Computed values

We ran PBEsol, Reuss's bound at 300 K on U2Mo3Si4 in P21/c and found that its PBEsol Reuss bulk modulus K_R at 300 K is 171 GPa. We ran PBEsol, Reuss's bound at 300 K on NaHoIn6 in P4/mmm and found that its PBEsol Reuss bulk modulus K_R at 300 K is 41.5 GPa. We ran PBEsol, Reuss's bound at 300 K on Yb2Pd3Ge5 in Ibam and found that its PBEsol Reuss bulk modulus K_R at 300 K is 97.9 GPa. We ran PBEsol, Reuss's bound at 300 K on CuGaGe2P4 in I-4 and found that its PBEsol Reuss bulk modulus K_R at 300 K is 86.9 GPa. When HfZr5 in P-62m is calculated with PBEsol, Reuss's bound at 300 K, the PBEsol Reuss bulk modulus K_R at 300 K is 99.3 GPa. We ran PBEsol, Reuss's bound at 300 K on Dy2CuP2 in P63/mmc and found that its PBEsol Reuss bulk modulus K_R at 300 K is 106 GPa. We ran PBEsol, Reuss's bound at 300 K on YNiC in P42/mmc and found that its PBEsol Reuss bulk modulus K_R at 300 K is 138 GPa. We ran PBEsol, Reuss's bound at 300 K on Ni2H3 in P-3m1 and found that its PBEsol Reuss bulk modulus K_R at 300 K is 166 GPa. We ran PBEsol, Reuss's bound at 300 K on GaAlSb2 in P-4m2 and found that its PBEsol Reuss bulk modulus K_R at 300 K is 51.5 GPa. We ran PBEsol, Reuss's bound at 300 K on Zr3Cu4Ge2 in P-62m and found that its PBEsol Reuss bulk modulus K_R at 300 K is 143 GPa. When DyTl2In in P4/mmm is calculated with PBEsol, Reuss's bound at 300 K, the PBEsol Reuss bulk modulus K_R at 300 K is 55.3 GPa. We ran PBEsol, Reuss's bound at 300 K on ScCuSn in P63mc and found that its PBEsol Reuss bulk modulus K_R at 300 K is 89.6 GPa. We ran PBEsol, Reuss's bound at 300 K on NaAlS2 in R-3m and found that its PBEsol Reuss bulk modulus K_R at 300 K is 57.8 GPa. We ran PBEsol, Reuss's bound at 300 K on La2Hg2Cd12Zn3 in R-3m and found that its PBEsol Reuss bulk modulus K_R at 300 K is 63.8 GPa. We ran PBEsol, Reuss's bound at 300 K on rock-salt CaSe in Fm-3m and found that its PBEsol Reuss bulk modulus K_R at 300 K is 49.5 GPa. Measurements on it find a bulk modulus of 51 GPa (equation of state). When LaRh5Pd2Ga9 in I4mm is calculated with PBEsol, Reuss's bound at 300 K, the PBEsol Reuss bulk modulus K_R at 300 K is 142.9 GPa.